Computed values

Rb(O2)4 (space group C2/m) was studied in r2SCAN+rVV10, where its log-log slope of magnetic moment versus volume equals 0.28 and its incompressibility K equals 14.4 GPa.
Within r2SCAN+U, Ca3BiMn4O12 (space group Pm) is found to have a log-log slope of magnetic moment versus volume of 0.62 and an incompressibility K of 179 GPa.
Within r2SCAN+U, V3O5 (space group P-1) is found to have a log-log slope of magnetic moment versus volume of 0.22 and an incompressibility K of 211 GPa. Measurements on V3O5 (phase not stated) find a bulk modulus of 269 GPa (single crystal, isothermal, linear P-V fit to 5.5 GPa, static compression).
Within r2SCAN, Ca2CoRhSn4 (space group Amm2) is found to have a log-log slope of magnetic moment versus volume of 12.9 and an incompressibility K of 61.0 GPa.
CaCu5-type Co5La was studied in r2SCAN, where its log-log slope of magnetic moment versus volume equals 0.66 and its incompressibility K equals 122 GPa. In the lab, it shows a bulk modulus of 104 GPa (hexagonal CaCu5-type, powder, 300 K, angle-dispersive synchrotron x-ray diffraction in diamond anvil cell).
Within r2SCAN, CuNi3O (space group Pm-3m) is found to have a log-log slope of magnetic moment versus volume of 6.06 and an incompressibility K of 174 GPa.
Eu2O4Sn (space group Pbam) was studied in r2SCAN, where its log-log slope of magnetic moment versus volume equals -0.02 and its incompressibility K equals 120 GPa.
LaMn2O8Sr3 (space group Amm2) was studied in r2SCAN+U, where its log-log slope of magnetic moment versus volume equals 0.37 and its incompressibility K equals 141 GPa.
Within r2SCAN, Fe3Ir5 (space group Cmmm) is found to have a log-log slope of magnetic moment versus volume of 0.74 and an incompressibility K of 275 GPa.
Within r2SCAN, In2SnSr5 (space group I4/mcm) is found to have a log-log slope of magnetic moment versus volume of -0.28 and an incompressibility K of 25.1 GPa.
ScZn8Zr3 (space group R3m) was studied in r2SCAN, where its log-log slope of magnetic moment versus volume equals 0.37 and its incompressibility K equals 107 GPa.
FeLiO7P2 (space group P2_1) was studied in r2SCAN+U, where its log-log slope of magnetic moment versus volume equals 0.01 and its incompressibility K equals 60.9 GPa.